| crystal | symmetry | system | method | result | experimental value |
|---|---|---|---|---|---|
| Mn₆GePo₄ | No. 129 | - | r²SCAN+rVV10 | net magnetization 0.00 μ_B/atom | - |
| Zr3NbO | Pm-3m | - | r2SCAN meta-GGA | unscreened plasma energy of the conduction electrons 4.69 eV; energy of the lowest-lying plasmon 8.91 eV; plasmonic quality factor −ε1/ε2 at 633 nm 0.21; αs (opaque sample) 37 %; fraction of daylight transmitted by a 10-nm-thick film 22 %; average interband dielectric loss factor ε″ over the 800–2500 nm band 44 | - |
| SrVP | P4/nmm | - | r²SCAN+rVV10 | modulus of rigidity (G) 22.7 GPa; E 57.2 GPa; Poisson ratio (ν) 0.26; density 3.95 g/cc; bulk modulus −V(∂P/∂V) 38.4 GPa; universal elastic anisotropy index 2.1 | - |
| Sr2WO5 | Pnma | - | r2SCAN meta-GGA | computed lowest direct bandgap 3.36 eV; bandgap calculated with spin–orbit coupling (SOC) 3.30 eV | Sr2WO5 (Pna21): band gap = 4.0 eV (powder, UV-vis diffuse reflectance) |
| rocksalt zirconium carbide | No. 225 | -1% uniaxial strain along [111] | r2SCAN meta-GGA | lowest zone-center optical phonon frequency (negative if imaginary) 402.5 1/cm | - |
| AcScO₂S | No. 99 | - | r²SCAN shifted to the HSE06 gap | optical absorption edge at 1 μm⁻¹ (direct transitions only) 4.94 eV; computed absorption onset relative to the band gap 0.43 eV; optical absorption edge at 10 μm⁻¹ (direct transitions only) 5.25 eV; direct optical absorption coefficient α at λ = 589 nm 0.00 per μm; ideal solar conversion efficiency of a 0.5 micron thick PV cell without phonon-assisted absorption 0.0 % | - |
| KNa₄FeO₄ | No. 61 | - | r²SCAN+U shifted to the HSE06 gap | optical absorption edge at 1 μm⁻¹ (direct transitions only) 3.64 eV; computed absorption onset relative to the band gap 0.04 eV; optical absorption edge at 10 μm⁻¹ (direct transitions only) 5.03 eV; direct optical absorption coefficient α at λ = 589 nm 0.00 per μm; ideal solar conversion efficiency of a 0.5 micron thick PV cell without phonon-assisted absorption 0.7 % | - |
| BaHf(AsO4)2 | C2/m | - | r2SCAN meta-GGA | convex hull distance ΔE_hull 0.0 meV per atom; cohesion energy 5.49 eV per atom; density 5.17 g/cc; E_form (SOC) -2.413 eV per atom | - |